First-principles data

## CaBi<sub>2</sub>O<sub>4</sub> (Imma, #74)
r2SCAN results
stiffness coefficient c<sub>44</sub>: 20.0 GPa
stiffness coefficient c<sub>55</sub>: 20.2 GPa
stiffness coefficient c<sub>66</sub>: 28.1 GPa

## Al8OsW11O48 (P1)
r2SCAN0 results
formation energy: -2.46 eV atom⁻¹

## ordered ZnSe<sub>0.875</sub>S<sub>0.125</sub> (F-43m, #216), self-trapped hole (STH)
r2SCAN results
remark: no self-trapped carrier was found
trapping energy E<sub>trap</sub>: 0.00 eV

## Tl2Mn3S6 (C2/m)
r2SCAN+SOC results
magneto-crystalline anisotropy energy density K<sub>MCA</sub>: 0.45 MJ/m³
magnetic anisotropy energy (MAE): 0.23 meV per magnetic atom
μ₀H_a: 2.1 T
magnetic hardness parameter κ: 1.41
theoretical (BH)_max: 57 kJ/m³
spin magnetization μ₀M: 0.53 T

## ordered Hg<sub>0.5</sub>Cd<sub>0.5</sub>S (Pmn2<sub>1</sub>, #31), mercury-on-cadmium antisite defect, in the growth that favours it most
r2SCAN+rVV10 with HSE06 band edges results
formation energy in the +2 charge state with the Fermi level at the valence band maximum: 0.23 eV
formation energy in the 0 charge state with the Fermi level at the valence band maximum: 0.10 eV

## CsRb<sub>2</sub>PbBr<sub>5</sub> (Immm, #71)
r2SCAN+rVV10 results
V<sub>zz</sub>(Cs): 2.69 ×10²¹ V/m²
electric field gradient asymmetry η at the cesium nucleus: 0.94
Cs NQCC (absolute value): 0.223 MHz
frequency of the uppermost Cs NQR line: 0.043 MHz
V<sub>zz</sub>(Rb): -2.76 ×10²¹ V/m²
electric field gradient asymmetry η at the rubidium nucleus: 0.15

## MgScO(BO<sub>3</sub>) (Pnma, #62)
r2SCAN+rVV10 results
volume per atom: 10.1 Å³ per atom

## BeZnSnSiP<sub>4</sub> (I-4, #82)
PBEsol+D3(BJ) results
directionally averaged hole effective mass (harmonic mean): 0.238 m₀

## Rb<sub>3</sub>GeCl<sub>7</sub> (P4/mbm, #127)
HSE06 results
calculated lowest direct bandgap: 3.50 eV
calculated E<sub>gap</sub> with SO coupling: 3.47 eV

## BAl<sub>2</sub>N<sub>3</sub> (Cmc2<sub>1</sub>, #36)
HSE06 results
calculated VBM–CBM gap: 6.09 eV

## Li<sub>2</sub>HfF<sub>6</sub> (P-31m, #162), at 6 GPa
LDA results
average high-frequency dielectric constant: 2.389
directionally averaged long-wavelength refractive index: 1.546
birefringence n<sub>∥</sub> − n<sub>⊥</sub> relative to the optic axis: 0.004

## AsRhF<sub>6</sub> (R-3, #148)
PBEsol results
crystallographic density D<sub>x</sub>: 4.590 g/cm3
mean distance to the closest neighbouring atom: 1.988 angstrom
cell parameter a: 5.121 angstrom
unit-cell parameter c: 13.94 angstrom
average As-site bond length (6 nearest neighbors): 2.035 angstrom

## CrMn<sub>2</sub>Ru (P4/mmm, #123)
r2SCAN results
μ_Cr: -3.02 Bohr magnetons
μ_Mn: 3.56 Bohr magnetons
μ_Ru: 0.20 Bohr magnetons

## glassy Al–Y–Sr–O (25.5 at.% Al, 10.3 at.% Y, 5.3 at.% Sr and 58.9 at.% O)
r2SCAN+rVV10 results
remark: a learned potential made the glass
electronic dielectric constant: 3.09
ε(0): 11.3

## SrIn2As2 (P63/mmc)
r2SCAN+rVV10 results
average Sr Bader charge: 1.42 e
average In Bader charge: 0.57 e
average As Bader charge: -1.29 e

## K<sub>3</sub>PtH<sub>5</sub> (P4/mbm, #127)
r2SCAN shifted to the HSE06 gap results
photon energy at which the direct absorption coefficient reaches 1 μm⁻¹: 4.53 eV
calculated absorption edge offset above E<sub>g</sub>: 0.37 eV
photon energy at which the direct absorption coefficient reaches 10 μm⁻¹: 4.65 eV
α<sub>dir</sub>(589 nm): 0.00 per μm
ideal solar cell efficiency for a 0.5 μm thick absorber with direct absorption only: 0.0 %

## Y<sub>2</sub>Co<sub>15</sub>Ga<sub>2</sub> (01-12) surface (R-3m, #166)
r2SCAN results
surface formation energy: 2.01 J m⁻²

## EuBiO<sub>2</sub>(NO<sub>3</sub>) (Cm, #8)
r2SCAN results
ρλ along the worst axis: 333 ×10⁻¹⁶ Ω m²
spin polarisation of the current: 100 %

## AcZnPa2N5 (I4/mcm)
HSE06 results
calculated VBM–CBM gap: 1.51 eV

## TiCr<sub>3</sub>C<sub>2</sub>N<sub>2</sub> (C2/m, #12)
r2SCAN results
formation energy: -0.45 eV atom⁻¹

## AgCuSe (Cmcm, #63)
r2SCAN results
incompressibility: 44 GPa

## CuWO<sub>4</sub> (P2<sub>1</sub>/c, #14)
r2SCAN results
shear elastic modulus: 89.2 GPa
E-modulus: 231 GPa
Poisson's ratio (μ): 0.30
crystallographic density D<sub>x</sub>: 7.86 g/cm3
bulk modulus of elasticity: 186 GPa
universal anisotropy index (5G_V/G<sub>R</sub> + K<sub>V</sub>/K<sub>R</sub> − 6): 1.8
experimental value: CuWO4 (P-1): density = 7.5 g/cm³ (298 K); CuWO4 (triclinic cuproscheelite, P-1): bulk modulus = 139 GPa (high-pressure powder x-ray diffraction)

## Y<sub>3</sub>IrAl<sub>3</sub>Ge<sub>2</sub> (P-62m, #189)
r2SCAN results
interband ε<sub>2</sub> at 3 eV: 17
interband ε<sub>2</sub> at 5 eV: 9.2

## CsCu<sub>3</sub>S<sub>2</sub> (P-3m1, #164)
r2SCAN+rVV10 results
dE_g/dP: -88.9 meV/GPa
calculated band gap volume deformation potential: 1.78 eV
calculated derivative of the smallest direct gap with respect to ln V: -0.14 eV
bulk modulus of elasticity: 20.0 GPa